Simulation summary

| formula | symmetry | system | functional | remark | result | measured |
|---|---|---|---|---|---|---|
| InSe | No. 12 | (100) in-plane biaxial strain of -1% | TASK | doubtful | directional harmonic mean hole mass ⟨1/m<sub>h</sub>*⟩⁻¹ 0.365 mₑ | unstrained InSe (gamma-rhombohedral, R3m): hole mass 0.17 m_e (along c, quoted measured value from earlier work) |
| CdSnF<sub>6</sub> | No. 148 | point defect v<sub>F</sub> | HSE06 | - | (+/-) thermodynamic transition level above the valence band edge 4.93 eV; (+/-) thermodynamic transition level below the conduction band edge 1.32 eV | - |
| NaBiSe<sub>2</sub> | No. 166 | - | PET-OMat-S (machine-learned potential) | - | lowest zone-center optical phonon frequency (negative if imaginary) 69.31 1/cm | - |
| anatase HfO<sub>2</sub> | - | - | r2SCAN | - | average frequency weighted by the Hf partial VDOS 171 1/cm; average frequency weighted by the O partial VDOS 449 1/cm | - |
| CaMg2(SO4)3 | P63/m | - | r2SCAN | - | E<sub>hull</sub> 6 meV/atom; E<sub>coh</sub> 4.90 eV/atom; crystallographic density D<sub>x</sub> 2.83 g/cm3 | - |
| HfAuPtZn | No. 216 | - | MACE-MPA-0 (machine-learned potential) | - | lowest zone-center optical phonon frequency (negative if imaginary) 60.48 1/cm | - |
| Cu2InAlSe4 | I-4 | (110) surface, ending in Se over CuAl, from the bulk band edges | r2SCAN | - | CBM depth below vacuum 4.6 eV | - |
| LaGaBr<sub>4</sub> | No. 12 | - | r²SCAN+rVV10 | - | lanthanum electric field gradient (V<sub>zz</sub>) 10.3 ×10²¹ V/m²; η of the EFG at La 0.99; La quadrupolar coupling constant C<sub>Q</sub> (absolute value) 51.4 MHz; position of the highest-frequency peak in the lanthanum NQR spectrum 9.85 MHz; gallium electric field gradient (V<sub>zz</sub>) 1.94 ×10²¹ V/m²; η of the EFG at Ga 0.24 | - |
| Li2GeAt4 | C2/m | - | r²SCAN shifted to the HSE06 gap + SOC | - | RI at 589 nm (vibration direction 24° from a) 3.45; RI at 589 nm (52° from the c axis) 3.56; n (E ∥ b, λ = 589 nm) 3.87 | - |
| Sc5Rh2Pt | I4/mcm | - | r2SCAN | - | reflectance at 450 nm 47 %; reflectance at 550 nm 52 %; reflectance at 633 nm 54 %; reflectance at 650 nm 54 % | - |
| MoTbO4Cl | #12 | at T = 300 K | r2SCAN | - | a-axis lattice thermal conductivity 1.9 W/mK; lattice thermal conductivity along the b axis 1.8 W/mK; c-axis lattice thermal conductivity 2.2 W/mK | - |
| Ti5MoPt4 | P4/mmm | - | r2SCAN | - | crystallographic density D<sub>x</sub> 11.8 g/cm3 | - |
| Au<sub>5</sub>Sb | No. 65 | - | r2SCAN | - | Au 5d orbital occupancy per atom 9.7; gold 5d band centre (filled states only, Fermi level at zero) -4.40 eV; Sb 5s orbital occupancy per atom 1.9; antimony 5s band centre (filled states only, Fermi level at zero) -9.33 eV; Sb 5p orbital occupancy per atom 3.4; antimony 5p band centre (filled states only, Fermi level at zero) -4.28 eV | - |
| La<sub>6</sub>P<sub>2</sub>TeSe<sub>3</sub> | No. 12 | - | r²SCAN+rVV10 | - | avg. Bader charge (La) 1.59 e; avg. Bader charge (P) -1.90 e; avg. Bader charge (Te) -1.37 e; avg. Bader charge (Se) -1.46 e | - |
| Zr<sub>2</sub>TiO<sub>6</sub> | No. 136 | at 300 kelvin | r2SCAN | - | 50% thermal conductivity accumulation frequency at 100 nm grain size 119 1/cm; 90% thermal conductivity accumulation frequency at 100 nm grain size 291 1/cm | - |
| C15 NbCr<sub>2</sub> | - | point defect Cu<sub>Cr</sub>, 1 of 16 replaced | HSE06 | doubtful: the average over energy may be far from the value at the Fermi level itself, and can even change the other way | density of states within about 0.4 eV of the Fermi energy 0.579 states/eV per atom | - |